Simulation summary

1. Cd2HgS3 [P3m1]: PET-OMAD-S (machine-learned potential) wavenumber of the lowest-lying optical phonon at the Brillouin zone centre (negative if imaginary) 26.71 cm^-1, mean linear thermal expansivity at room temperature 2.445 ×10⁻⁶ K⁻¹, Gruneisen gamma at room temperature 0.283, Cp (300 K) 139.86 J/(mol K), entropy at 298.15 K 236.34 J/(mol K)
2. Hf2TiN3 [I4/mmm]: PET-OMAD-S (machine-learned potential) wavenumber of the lowest-lying optical phonon at the Brillouin zone centre (negative if imaginary) 121.8 cm^-1, mean linear thermal expansivity at room temperature 5.033 ×10⁻⁶ K⁻¹, Gruneisen gamma at room temperature 1.340, Cp (300 K) 115.92 J/(mol K), entropy at 298.15 K 120.42 J/(mol K)
3. hexagonal La₂O₂S: PET-OMAD-S (machine-learned potential) wavenumber of the lowest-lying optical phonon at the Brillouin zone centre (negative if imaginary) 78.84 cm^-1, mean linear thermal expansivity at room temperature 8.540 ×10⁻⁶ K⁻¹, basal-plane linear expansion coefficient α⊥ at room temperature 7.133 ×10⁻⁶ K⁻¹, linear expansion coefficient α∥c at room temperature 11.35 ×10⁻⁶ K⁻¹, Gruneisen gamma at room temperature 1.259, Cp (300 K) 114.15 J/(mol K) [lab value: linear thermal expansion coefficient 6 10⁻⁶/K (hexagonal, single crystal, along c), linear thermal expansion coefficient 3 10⁻⁶/K (hexagonal, single crystal, in the basal plane)]
4. wurtzite HgS [P63mc]: DFT (PBEsol) wavenumber of the lowest-lying optical phonon at the Brillouin zone centre (negative if imaginary) 24.73 cm^-1, linear expansion coefficient α∥c at room temperature 7.412 ×10⁻⁶ K⁻¹, Gruneisen gamma at room temperature 0.346, Cp (300 K) 47.02 J/(mol K), entropy at 298.15 K 87.70 J/(mol K) [lab value: HgS (P3121): heat capacity 48.4 J/(mol K) (298.15 K, evaluated compilation); HgS (cinnabar, P3121): linear thermal expansion coefficient 21.17 10⁻⁶/K (along c, 298 K); HgS (phase not stated): standard entropy 82.4 J/(mol K) (298 K)]